First-principles data

HSE predicts that delafossite ScCuO2 (space group R-3m) (+0.5% biaxial strain in the (11-20) plane) has an a of 3.232 angstrom, a c-axis length of 17.14 angstrom, a calculated density of 4.534 g/cc, a mean NN distance of 1.909 angstrom, a min. O–1NN distance of 1.839 angstrom and a first-shell O bond distance (max.) of 1.839 angstrom. As measured, unstrained ScCuO2 (3-layer polytype, R-3m) has a = 3.22, c = 17.1 Å (powder).